Compound & Space group & System & Theory & Remark & Result & expt. \\
\hline
tetragonal ScAuGa5 & P4/mmm, no. 123 & - & r²SCAN & - & scandium 3d occupation number per atom 2.1; barycentre of the filled part of the Sc 3d band referenced to the Fermi energy -2.61 eV; gold 5d occupation number per atom 9.4; barycentre of the filled part of the Au 5d band referenced to the Fermi energy -6.31 eV; gallium 4s occupation number per atom 1.2; barycentre of the filled part of the Ga 4s band referenced to the Fermi energy -6.61 eV & - \\
orthorhombic Nb3Mo5 & Imm2, no. 44 & - & r²SCAN & - & abs. cross section per particle volume (small sphere in water, 400–700 nm) 11 μm²/μm³; abs. cross section per particle volume (small sphere in water, 700–1350 nm) 3.6 μm²/μm³ & - \\
FeScW2O8 & P-1 & - & r2SCAN+U & - & formation energy per atom -2.45 eV atom⁻¹ & - \\
monoclinic LaBi3Ti3O12 & Pc, no. 7 & - & r²SCAN & - & ⟨q_Bader⟩(La) 2.17 e; ⟨q_Bader⟩(Bi) 1.99 e; ⟨q_Bader⟩(Ti) 2.31 e; ⟨q_Bader⟩(O) -1.26 e & - \\
tetragonal CuScS2 & I-42d, no. 122 & - & HSE12s & - & volume per atom 21.4 Å3/atom & CuScS2 (P3m1): volume = 18.40 Å³/atom (diffraction) \\
triclinic C12H19N5O2 & P-1, no. 2 & - & r2SCAN+rVV10 & - & ⟨q_Bader⟩(C) 0.54 e; ⟨q_Bader⟩(H) 0.06 e; ⟨q_Bader⟩(O) -1.20 e; ⟨q_Bader⟩(N) -1.05 e & - \\
trigonal Sr3Nb2CS4 & P312, no. 149 & - & r²SCAN & - & total magnetic moment per atom 0.00 μ_B/atom & - \\
tetragonal Zr5VSb2 & I4/mcm, no. 140 & - & r²SCAN & - & d ln μ/d ln V of the magnetic moment μ 5.28; bulk modulus B 104 GPa & - \\
monoclinic Rb6H5I & C2/m, no. 12 & - & r2SCAN + SOC & - & VB spin splitting 0.00 meV; valence-band spin-splitting constant 0.00 eV Å; spin splitting of the conduction band 0.00 meV; spin-splitting coefficient αCB 0.00 eV Å & - \\
monoclinic Li3(N2H4)(BH4)3 & P21, no. 4 & - & r²SCAN & - & maximum clamped-ion Pockels coefficient 0.14 pm/V & - \\
orthorhombic Y2AuGe3 & Fmmm, no. 69 & - & r²SCAN & - & absorptive part ε2 of the interband dielectric function averaged from 800 to 2500 nm 28 & - \\
triclinic C8H20N6O4S2 & P-1, no. 2 & - & r2SCAN+rVV10 & - & electron DOS mass mde 6.0 m_0; effective conduction band density of states (300 K) 3.7e+20 cm⁻³; energy offset of the second conduction band from the first 1.72 eV; hole eff. mass 9.3 m_0; m*_DOS,h 11 m_0; hole effective density of states (Nv) at room temperature 9.2e+20 cm⁻³ & - \\
Sr2InVO6 & Fm-3m & - & r2SCAN shifted to the HSE06 gap & - & refractive index n (λ → ∞) 2.23; electronic part of the relative permittivity (εel) 4.99; refractive index at a wavelength of 589 nm 2.36; νd 12; energy at which direct absorption first reaches 1 per micrometre 3.26 eV; computed absorption edge offset above Eg 0.16 eV & - \\
tetragonal TaPd9In2 & P4/mmm, no. 123 & neutral V(Pd) defect, site 2e at 0 0.5 0.5, Pd-rich & r²SCAN & - & ΔEf 1.28 eV & - \\
orthorhombic PbSc2S4 & Pnma, no. 62 & - & r²SCAN & - & computed energy band gap 1.91 eV & - \\
Zr5Si3(10-10)/Co2MnSi(110) & - & - & r2SCAN+rVV10 & - & work of separation W_sep 3.83 J/m2; closest atomic contact across the interface 2.35 Å; Φ(Zr5Si3) − Φ(Co2MnSi) -0.354 eV & - \\
trigonal ordered Ba0.5Sr0.5InP & P-3m1, no. 164 & - & r²SCAN & - & computed energy band gap 0.00 eV & - \\
rhombohedral K2Hg(SO4)2 & R-3m, no. 166 & - & r2SCAN shifted to the HSE06 gap & - & energy at which direct absorption first reaches 1 per micrometre 3.87 eV; computed absorption edge offset above Eg 0.56 eV; energy at which direct absorption first reaches 10 per micrometre 5.11 eV; direct-transition absorption coefficient α(589 nm) 0.00 per μm; theoretical maximum power conversion efficiency of a 0.5 μm thick solar cell from direct absorption 0.2 % & - \\
BaPdBr5 & C2/c & - & r2SCAN+rVV10 & - & barium 5p occupation number per atom 6.0; barycentre of the filled part of the Ba 5p band referenced to the Fermi energy -12.58 eV; palladium 4d occupation number per atom 8.7; barycentre of the filled part of the Pd 4d band referenced to the Fermi energy -3.25 eV; bromine 4p occupation number per atom 5.4; barycentre of the filled part of the Br 4p band referenced to the Fermi energy -2.46 eV & - \\
orthorhombic K4F3Br & Pmmm, no. 47 & - & vdW-DF-cx & - & formation energy per atom -2.67 eV atom⁻¹ & - \\
tetragonal BaAu2O4 & I41/a, no. 88 & C(O) defect, in equilibrium with the phases into which the crystal would decompose & r2SCAN with HSE06 band edges & further charges may be stable & formation energy with the Fermi level at midgap 7.22 eV & - \\
orthorhombic Ti3SiO & Cmcm, no. 63 & - & r²SCAN & without LO-TO splitting & highest-frequency Γ mode without LO–TO splitting 516 cm^-1 & - \\
monoclinic MoP2O7 & P21/c, no. 14 & - & r2SCAN+U & - & volume per atom 13.8 Å3/atom & MoP2O7 (Pa-3): volume = 12.53 Å³/atom (diffraction) \\
tetragonal Cu3PO4 & I-42m, no. 121 & - & r2SCAN + SOC & The undoped crystal's own electrons and holes change the coefficient by 10 μV/K or more up to 10²¹ per cm³ at 300 K, up to 10²¹ at 600 K and up to 10²¹ at 900 K, and the second set's often at heavier doping and lower temperature too. Those values, of which some even have their sign reversed, hang on the overlap, and on giving electrons and holes the same relaxation time. r2SCAN can close a real gap. HSE06 gives these bands a gap of 1.26 eV & intrinsic thermopower at room temperature 0 μV/K; intrinsic thermopower at 600 K -28 μV/K; intrinsic thermopower at 900 K -49 μV/K & - \\